DFT results

When GaZn$_{2}$Y$_{6}$ (Immm) is calculated with r2SCAN meta-GGA, the net magnetic moment μ is 0.0 μ_B/atom.
When YRhC2 (Amm2) (+2% uniaxial strain along [010]) is calculated with HSE06 hybrid DFT (remark: without LO-TO splitting), the highest phonon wavenumber at q = 0 (without LO–TO splitting) is 1469 cm-1.
When PbBa$_{2}$O$_{2}$S$_{2}$ (P2$_{1}$/m) is calculated with r2SCAN meta-GGA, the m$_{h}$* (harmonic average over directions) is 1.092 m_0.
We ran r2SCAN + spin-orbit coupling on NiCoYP$_{2}$ (I-4m2) and found that its orbital magnetic moment of cobalt with spins along c is 0.046 μB, its local orbital moment on Co for spin quantisation along the a axis is 0.041 μB and its local orbital moment on Ni for spin quantisation along the a axis is 0.009 μB.
We ran DFT (PBEsol) on ordered In$_{0.75}$Ga$_{0.25}$P$_{0.75}$Sb$_{0.25}$ (Pmm2) and found that its lowest q = 0 optical phonon frequency ν$_{opt}$ (minus sign if imaginary) is 40.58 cm-1, its κ$_{l}$,avg (300 K) is 12.05 W/mK and its orientation-averaged phonon thermal conductivity at 300 K for isotopically pure material is 12.15 W/mK.
We ran r2SCAN meta-GGA on Ga$_{3}$PtNi$_{12}$ (P4/mmm) (remark: metallic, and in good metals electrons carry most of the heat) and found that its bulk-to-shear modulus ratio is 2.30, its longitudinal elastic wave velocity (v$_{l}$) is 5.65 km/s, its S-wave velocity V$_{S}$ is 2.97 km/s, its average sound velocity is 3.32 km/s, its characteristic Debye temperature Θ is 440 K and its glass limit of κ$_{lat}$ is 1.3 W/mK.
When PuLi$_{2}$Cs$_{2}$S$_{4}$ (C2/m) is calculated with r2SCAN+rVV10 shifted to the HSE06 gap, the principal refractive index at 589 nm (axis inclined 6° to c) is 2.20, the refractive index at 589 nm for light polarized almost perpendicular to the bc plane is 2.56 and the real part of the refractive index for E ∥ b at 589 nm is 2.84.
When PrO$_{4}$N (Aem2) is calculated with r2SCAN+rVV10, the m$_{e}$*[010] is 2.0 m_0, the electron effective mass along the c axis is 4.5 m_0 and the electron effective mass along a is 7.3 m_0.
We ran r2SCAN meta-GGA on GaIn$_{2}$N$_{3}$ (P-3m1) (+0.75% uniaxial strain parallel to [0001]) and found that its elastic strain energy is 0.701 meV/atom and its σ (uniaxial, tension positive) is 2.812 GPa.
When Pb8Zr5Ti3O24 (I4mm) (no spin) is calculated with r2SCANh, the mean atomic volume is 14 Å³ per atom.
We ran r2SCAN meta-GGA on a neutral O vacancy in Hg$_{3}$La$_{2}$O$_{6}$ (R-3c) (O-rich conditions) and found that its defect formation energy is 2.4 eV.
When Ta$_{2}$HfSnS$_{8}$ (P2/m) is calculated with BEEF-vdW, the calculated E$_{gap}$ is 0.0 eV.
We ran r2SCAN meta-GGA on Ni6GaB2 (Immm) and found that its B 2p orbital occupancy per atom is 2.7 and its DOS-weighted average of E − E$_{F}$ over occupied B 2p states is -5.43 eV.
When CoNiAs2 (P-3m1) is calculated with r2SCAN meta-GGA, the formation enthalpy is -0.2 eV atom⁻¹.
When 1T-TiTe$_{2}$ (P-3m1) is calculated with r2SCAN+rVV10, the unscreened free-carrier plasma energy ħω_p is 2.75 eV, the minimum Drude plasma frequency over polarization directions is 1.92 eV, the energy of the lowest-lying plasmon is 17.73 eV, the solar absorptivity of the opaque material is 55 %, the VLT (10 nm film) is 44 % and the hyperbolic bandwidth is 0.00 eV.
When FeLaF$_{6}$ (Fm-3m) (biaxially strained by +1.6% in the (110) plane, cell otherwise fixed) is calculated with HSE06 hybrid DFT, the lowest q = 0 optical phonon frequency ν$_{opt}$ (minus sign if imaginary) is 56.21 cm-1.
We ran r2SCAN meta-GGA on MnTaSi$_{2}$ (Immm) and found that its formation enthalpy is -0.5 eV atom⁻¹.
We ran PET-OMat-S (machine-learned potential) on half-Heusler SnAuSc (uniaxial [001] strain of -3%, laterally clamped) and found that its elastic strain energy is 8.546 meV/atom and its σ (uniaxial, tension positive) is -4.128 GPa.
We ran r2SCAN meta-GGA on BiScSe$_{3}$ (P2$_{1}$/m) and found that its calculated direct gap E$_{g}$,dir is 1.414 eV.
We ran r2SCANh on Ga$_{7}$Ag$_{8}$BO$_{16}$ (C2/m) and found that its calculated E$_{gap}$ is 1.8 eV.
When VMgLi$_{2}$F$_{6}$ (R3) is calculated with r2SCAN+U, the vanadium site moment is 2.28 μB.
We ran r2SCAN meta-GGA on Ir$_{6}$RhFe (P4/mmm) and found that its plasma frequency ω$_{p}$ is 4.70 eV, its Fermi velocity v$_{F}$ (rms) is 3.75 ×10⁵ m/s, its bulk resistivity × electron mean free path is 9.44 ×10⁻¹⁶ Ω m², its min. plasma freq. is 4.64 eV, its largest intraband plasma frequency is 4.73 eV and its resistivity scaling figure of merit ρλ for the best axis is 9.23 ×10⁻¹⁶ Ω m².
We ran DFT-LDA on the (110) surface of CuTiHf (P4/nmm) (8.6 Å thick) and found that its density of states within about 0.2 eV of the Fermi energy is 1.282 states/eV per atom.
When Rh$_{12}$Sc$_{4}$P (Im-3m) is calculated with r2SCAN meta-GGA, the average volume of scandium atoms by Bader partitioning is 9.8 Å^3, the average volume of rhodium atoms by Bader partitioning is 17.1 Å^3 and the average volume of phosphorus atoms by Bader partitioning is 10.3 Å^3.
When Co$_{11}$Tb$_{3}$B$_{4}$ (P6/mmm) is calculated with r2SCAN meta-GGA, the principal EFG component V$_{zz}$ at the B site is -0.25 ×10²¹ V/m², the boron electric field gradient (EFG) asymmetry parameter is 0.00, the magnitude of the B quadrupole coupling constant is 0.244 MHz and the frequency of the uppermost B NQR line is 0.122 MHz.
When Tc$_{3}$W$_{2}$Sc (P4/mmm) is calculated with r2SCAN meta-GGA, the perceptual lightness L* is 83, the color coordinate a* is 2, the CIE b* is 0.00 and the C* (CIELAB color) is 2.
When SrCsSb (P6$_{3}$/mmc) is calculated with HSE06 hybrid DFT, the formation enthalpy is -0.8 eV atom⁻¹.
We ran r2SCAN+rVV10 and r2SCAN on In$_{5}$As$_{3}$Se$_{3}$ (Pmm2) and found that its elastic constant C$_{44}$ is 19.7 GPa, its elastic constant C$_{55}$ is 27.0 GPa and its elastic constant C$_{66}$ is 6.3 GPa.
We ran r2SCAN meta-GGA on Rh$_{7}$Tm$_{4}$Ge$_{6}$ (Im-3m) and found that its volume-specific absorption cross-section σ$_{abs}$/V of a small sphere in H₂O (400–700 nm) is 13 μm²/μm³ and its volume-specific absorption cross-section σ$_{abs}$/V of a small sphere in H₂O (700–1350 nm) is 4.1 μm²/μm³.
We ran r2SCAN meta-GGA on CaY4S6 (Cmcm) and found that its volume-specific absorption cross-section σ$_{abs}$/V of a small sphere in H₂O (400–700 nm) is 7.7 μm²/μm³ and its volume-specific absorption cross-section σ$_{abs}$/V of a small sphere in H₂O (700–1350 nm) is 24 μm²/μm³.
We ran r2SCAN meta-GGA on a neutral Al vacancy in Al$_{3}$Zr$_{4}$ (P6/mmm) (Al-rich conditions) and found that its energy of formation with atoms fixed at their unrelaxed positions is 3.20 eV and its change in total magnetization is 0.0 μB.
When MnPS3 (C2/m) is measured, the ordered moment is 4.43 μB (monoclinic layered, antiferromagnetic, for Mn, neutron powder diffraction). When MnPS$_{3}$ (C2/m) is calculated with rVV10, the spin magnetic moment of Mn is 4.15 μB.